When TiTaW2 (F-43m, No. 216) is calculated with r²SCAN, the wavelength at the reflectance minimum is 710 nm and the reflectivity at the dip is 48 %.
When Mg4CuGa (I422) is calculated with GGA-PBEsol, the volume per atom is 18.8 Å3/atom.
When La2Pt2O7 (Fd-3m) is calculated with r²SCAN, the number of electrons in occupied 5d states per La atom is 1.1, the barycentre of the filled part of the La 5d band referenced to the valence band edge Ev is -3.73 eV, the number of electrons in occupied 4f states per La atom is 0.2, the barycentre of the filled part of the La 4f band referenced to the valence band edge Ev is -2.68 eV, the number of electrons in occupied 5d states per Pt atom is 7.7 and the barycentre of the filled part of the Pt 5d band referenced to the valence band edge Ev is -3.63 eV.
We ran r²SCAN on YFe6Co6 (Immm, No. 71) and found that its magnetization M is 2.04 Bohr magnetons per atom.
When KInZrBr6 (P-31c, No. 163) is calculated with r2SCAN+rVV10, the average QTAIM atomic volume of K is 22.3 Å³, the average QTAIM atomic volume of In is 31.1 Å³, the average QTAIM atomic volume of Zr is 12.8 Å³ and the average QTAIM atomic volume of Br is 41.2 Å³.
We ran r2SCAN+rVV10 on the neutral silver vacancy in LiTl5Ag4S10 (Pc, No. 7) and found that its net magnetic moment of the vacancy supercell relative to the pristine supercell is 0.00 μ_B.
We ran GGA-PBEsol on Sc7AlN8 (I4/mmm) and found that its B0 is 214 GPa.
When L12 ScIr3 (Pm-3m, No. 221) is calculated with r²SCAN, the wavelength at the reflectance minimum is 430 nm and the reflectivity at the dip is 44 %.
We ran r²SCAN on Sc4TiPt5 (P4/mmm, No. 123) and found that its reflectance at a wavelength of 450 nm is 19 %, its reflectance at a wavelength of 550 nm is 51 %, its reflectance at a wavelength of 633 nm is 63 % and its reflectance at a wavelength of 650 nm is 64 %.
We ran r2SCAN+U on the (100) surface of β-FeSO4 (outermost layer half a plane of Fe, subsurface 3 O, from the bulk band edges) and found that its VBM depth below vacuum is 6.14 eV.
We ran r²SCAN on La2IrCu (Amm2, No. 38) and found that its 5d-projected local density of states at the Fermi level per eV per lanthanum atom is 0.99, its 4f-projected local density of states at the Fermi level per eV per lanthanum atom is 0.094, its 5d-projected local density of states at the Fermi level per eV per iridium atom is 0.30 and its 3d-projected local density of states at the Fermi level per eV per copper atom is 0.073.
When YSc(AsO4)2 (I-4m2, No. 119) is calculated with r²SCAN, the average QTAIM atomic volume of Y is 11.4 Å³, the average QTAIM atomic volume of Sc is 8.6 Å³, the average QTAIM atomic volume of As is 7.6 Å³ and the average QTAIM atomic volume of O is 14.1 Å³.
We ran r²SCAN on La5Rh2Sb (I4/mcm, No. 140) and found that its bandgap calculated with spin–orbit coupling (SOC) is 0.00 eV.
We ran r2SCAN+SOC on PtAu2Sn3 (R-3c, No. 167) and found that its density of states N(E) averaged over approximately EF ± 0.4 eV is 0.353 states/eV per atom.
We ran r2SCAN+rVV10 on InTe (C2/m, No. 12) and found that its magnetization M is 0.00 Bohr magnetons per atom.
Experiment gives Ta2N (P-31m) a formation enthalpy of -270.7 kJ/mol (298.15 K, combustion bomb calorimetry). We ran r²SCAN on Ta2N (P-31m, No. 162) and found that its formation enthalpy is -1.03 eV/atom.
When Li4MgRh3O8 (R-3m, No. 166) is calculated with r²SCAN, the number of electrons in occupied 4d states per Rh atom is 7.2, the band center ε_4d − EF of occupied Rh states is -2.85 eV, the number of electrons in occupied 2p states per O atom is 5.1 and the band center ε_2p − EF of occupied O states is -4.21 eV.
We ran r²SCAN on La2Ag2Zn (C2/m, No. 12) and found that its elastic modulus c46 is 1.6 GPa.
When Ba2ZnF6 (Cmce, No. 64) is calculated with r²SCAN, the elastic modulus c44 is 41.7 GPa, the elastic modulus c55 is 33.8 GPa and the elastic modulus c66 is 32.8 GPa.
As measured, BaBi2O6 (PbSb2O6 type, P-31m) has a band gap of 1.93 eV. When BaBi2O6 (C2/c, No. 15) is calculated with r2SCAN0, the calculated E_gap is 3.39 eV.
When the (100) surface of monoclinic Dy2O3 (outermost layer O, subsurface Dy, from the bulk band edges) is calculated with HSE (remark: 4f levels left out), the VBM depth below vacuum is 6.26 eV.
We ran RPBE on the (100) surface of Mg8OsAu8Sn10 (I-4m2, No. 119) and found that its H adsorption energy (RPBE) is 0.01 eV, its S adsorption energy (RPBE) is -0.86 eV and its RPBE adsorption energy difference E_ads(H) − E_ads(S) is 0.87 eV.
We ran r2SCAN+rVV10 on In2GeTe (I-42d, No. 122) and found that its valence-band separation Ev1 − Ev2 is 0.00 eV.
When CaMg2Ag2 (I4/mmm) (-1% biaxial strain in the (100) plane) is calculated with r²SCAN, the minimum optical phonon frequency ω_min at the Γ point (imaginary modes negative) is 81.64 cm-1.